At the DFT (PBE) level, NaIO3 (space group Pnma) shows a ρ_calc of 4.12 g/cm3, a signed distance to the hull of all other phases (positive above) of 6 meV atom⁻¹ and a cohesive energy per atom of 3.22 eV/atom. Measurements on it find a density of 4.277 g/cm³ (orthorhombic).
According to DFT (PBEsol), TiMo2 (space group I4/mmm, #139) has a Debye temperature derived from elastic moduli of 442.0 K.
At the DFT (PBEsol) level, TiRuPtSi2 (space group I-4m2, #119) shows a second-order elastic constant C33 of 351.2 GPa, a second-order elastic constant C44 of 38.87 GPa, an unscreened plasma energy averaged over polarisation directions of 4.389 eV, an intraband plasma energy for polarisation parallel to the basal plane of 3.845 eV, a Drude plasma energy ħω_p along the c axis of 5.311 eV and a direction-averaged ρλ of 12.28 10⁻¹⁶ Ω m².
According to HSE06 hybrid DFT, LiInCl2 (space group P4/mmm, #123) (cell parameters taken from LiAgCl2) has a theoretical minimum direct band gap of 3.138 eV.
According to DFT (PBEsol), scheelite SrWO4 has a polycrystalline shear modulus in the Voigt-Reuss-Hill approximation of 31.99 GPa, a Young's modulus E in the Hill approximation of 83.53 GPa, a second-order elastic constant C11 of 120.3 GPa, a second-order elastic constant C12 of 64.68 GPa and a second-order elastic constant C13 of 44.09 GPa.
At the PET-OMAD-S (machine-learned potential) level, perovskite KMgF3 (biaxial ε∥ = +1.6%, (001) plane) shows a mean κ_lat (T = 300 K) of 4.950 W/(m K), a lattice contribution to the thermal conductivity normal to the c axis at 300 K of 4.731 W/(m K), a phonon thermal conductivity along the c-axis at 300 K of 5.387 W/(m K) and a direction-averaged lattice contribution to the thermal conductivity at 300 K with every element isotopically pure of 4.996 W/(m K). As measured, unstrained KMgF3 (Pm-3m) has a thermal conductivity of 10 W/(m K) (295 K).
At the r2SCAN+U level, Cr2O3F (space group P1, #1) shows an atomic volume of 9.9 A^3/atom.
At the r2SCAN meta-GGA level, CaTa2O6 (space group Pmc21, #26) shows a ρ_calc of 7.12 g/cm3, a signed distance to the hull of all other phases (positive above) of 28 meV atom⁻¹ and a cohesive energy per atom of 7.16 eV/atom.
According to r2SCAN+rVV10, AgNbSe2 (space group P63mc, #186) has an atomic volume of 20.5 A^3/atom.
According to r2SCAN meta-GGA, SrLaFeN2 (space group P4/nmm) has a magnetic moment per atom of 0.00 μ_B/atom.
At the DFT (PBEsol) level, Pb2HgTe3 (space group P-3m1, #164) shows an atomic volume of 31.2 A^3/atom.
According to optB88-vdW, B2 MgAg (space group Pm-3m, #221) (biaxial ε∥ = +0.8%, (110) plane) has a density of electronic states g(E) within roughly 0.2 eV on either side of the Fermi level of 0.283 states/eV per atom, an average vF of 12.88 10⁵ m/s, an unscreened plasma energy averaged over polarisation directions of 8.528 eV, a direction-averaged ρλ of 9.222 10⁻¹⁶ Ω m² and a mean in-plane stress (negative in compression) of 1.058 GPa.
According to EAM (force field), TaTiMo2 (space group P2/m) has a bulk modulus of 196 GPa.
At the r2SCAN+rVV10 level, RbNbCl6 (space group F-43m, #216) shows an atomic volume of 30.1 A^3/atom.
According to HSE06 hybrid DFT, Ba3SiO (space group P63/mmc, #194) has an atomic volume of 30.3 A^3/atom.
According to DFT (PBE), Tc3Co3BP2 (space group P-62m, #189) has a ρ_calc of 8.94 g/cm3, a signed distance to the hull of all other phases (positive above) of 63 meV atom⁻¹, a cohesive energy per atom of 5.87 eV/atom and a DOS at EF of 0.91 per eV per atom.
According to r2SCAN meta-GGA, Li7DyS5 (space group P2/m, #10) has an atomic volume of 17.5 A^3/atom.
According to DFT (PBE), LiH (space group P42/mnm, #136) has an atomic volume of 10.2 A^3/atom. Measurements on LiH (Fm-3m) find a volume of 8.45 Å³/atom (diffraction).
According to DFT (PBE), LiB2O3F (space group P21, #4) has a formation enthalpy of -2.51 eV/atom.
At the r2SCAN meta-GGA level, MgPb5 (space group P-6m2, #187) shows a ρ_calc of 9.83 g/cm3, a signed distance to the hull of all other phases (positive above) of 89 meV atom⁻¹, a cohesive energy per atom of 2.59 eV/atom and a DOS at EF of 0.48 per eV per atom.
At the HSE06 hybrid DFT level, cubic perovskite CsCaF3 (space group Pm-3m, #221) shows a theoretical energy band gap of 9.37 eV.
According to SevenNet-l3i5 (machine-learned potential), Sr2RuSnO6 (space group C2/m, #12) (+0.5% [100] uniaxial strain) has a strain energy of 0.153 meV atom⁻¹ and a uniaxial stress (+ tensile, − compressive) of 0.745 GPa.
According to PET-MAD-S 1.6+D3(BJ) (machine-learned potential), a sheet of WMoS3Se (space group Pm) (3 layers) has a cleaving energy of 0.47 J/m2.
According to r2SCAN+U, KSrCoF6 (space group P-1, #2) has a magnetic moment per atom of 0.00 μ_B/atom.